First-principles data

1. Nd₄MnOSe₆ in P6₃mc: r2SCAN meta-GGA root-mean-square displacement of selenium along the c axis at 298 K 0.103 angstrom, root-mean-square displacement of selenium perpendicular to the c axis at 298 K 0.109 angstrom
2. B2 rubidium bromide: r2SCAN+rVV10 average volume per atom 33.9 Å³ per atom; vs measured: RbBr (Fm-3m): volume 40.65 Å³/atom (diffraction)
3. junction between In₀.₁₈₇₅Al₀.₂₅Ga₀.₅₆₂₅N and AlₓGa₁₋ₓN (x = 0.3125) on GaN(0001): HSE06 + SOC conduction band offset (Al₀.₃₁₂₅Ga₀.₆₈₇₅N relative to In₀.₁₈₇₅Al₀.₂₅Ga₀.₅₆₂₅N) 0.589 eV, calculated band gap E_g of In₀.₁₈₇₅Al₀.₂₅Ga₀.₅₆₂₅N 3.03 eV, calculated band gap E_g of Al₀.₃₁₂₅Ga₀.₆₈₇₅N 3.80 eV
4. SrCa2O3 in P-3m1: r2SCAN meta-GGA heat of formation -3.12 eV/atom
5. ZnAl₄Sb₄S in R3m: HSE06 hybrid DFT heat of formation -0.39 eV/atom
6. C2/m HgCdO2(11-1) on R-3c AlF3(01-12): r2SCAN+rVV10 with HSE06 band edges valence band offset (HgCdO₂ relative to AlF₃) 5.01 eV, conduction band offset (HgCdO₂ relative to AlF₃) -3.89 eV
7. β-Fe₂O(PO₄), (001) surface, terminated by half a layer of Fe, with 2 O beneath: r2SCAN meta-GGA change in distance of the outermost Fe atoms from the slab midplane on relaxation -0.67 angstrom
8. intermetallic Ti₃Ir₃Al₂ in R3m: r2SCAN meta-GGA energy above hull (E_hull) 19 meV atom⁻¹, cohesive energy per atom 6.29 eV/atom, crystallographic density D_x 11.03 g cm⁻³, SOC-corrected formation energy -0.949 eV/atom